Calculated properties

We ran DFT-PBEsol on Ti3Sn [Pm-3m, cubic] (+2.4% biaxial strain in the (110) plane) and found that its mean atomic volume is 18.0 Å^3/atom.

When gamma-K5YbMo4O16 is calculated with DFT-r2SCAN, the mean atomic volume is 16.6 Å^3/atom. In experiments on it, the volume is 16.53 Å³/atom (diffraction).

We ran r2SCAN+SOC on B3Al2N3P2 [R3m, rhombohedral] and found that its mean atomic volume is 10.5 Å^3/atom.

We ran DFT-r2SCAN on ZnScCrS4 [Imma] and found that its mean atomic volume is 19.2 Å^3/atom.

We ran DFT-r2SCAN on Nb3Fe8Al [P3m1] and found that its mean atomic volume is 13.4 Å^3/atom.

We ran BLYP on In2BiP [P-4m2, tetragonal] and found that its mean atomic volume is 35.5 Å^3/atom.

We ran r2SCAN+rVV10 on C18H20CuN2O10S2 [P-1, triclinic] and found that its mean atomic volume is 9.6 Å^3/atom.

We ran r2SCAN+rVV10 on C19H14N2O3 [P-1, triclinic] and found that its mean atomic volume is 9.2 Å^3/atom.

We ran DFT-PBEsol on CsPbBiBr6 [P312, trigonal] and found that its mean atomic volume is 43.4 Å^3/atom.

When a random alloy of Ti2AlC0.75N0.25 [P6_3/mmc, hexagonal] is calculated with DFT-r2SCAN, the mean atomic volume is 13.7 Å^3/atom.

We ran r2SCAN+D3(BJ) on HfMo3S6Te2 [P3m1] and found that its mean atomic volume is 20.5 Å^3/atom.

We ran DFT-PBEsol on NbCo4Ge5 [P4/mmm, tetragonal] and found that its mean atomic volume is 12.8 Å^3/atom.

When HfAlGe [Cmcm, orthorhombic] (+1.5% biaxial strain in the (001) plane) is calculated with SOGGA, the mean atomic volume is 17.5 Å^3/atom.

When SrLaAuSi3 [Fmmm] is calculated with DFT-r2SCAN, the mean atomic volume is 23.0 Å^3/atom.

When TaNi2Ga [Fm-3m, cubic] is calculated with r2SCAN+rVV10, the mean atomic volume is 12.9 Å^3/atom. When it is measured, the volume is 13.05 Å³/atom (diffraction).

When TiAlNb2O8 [C222, orthorhombic] is calculated with TM, the mean atomic volume is 11.9 Å^3/atom.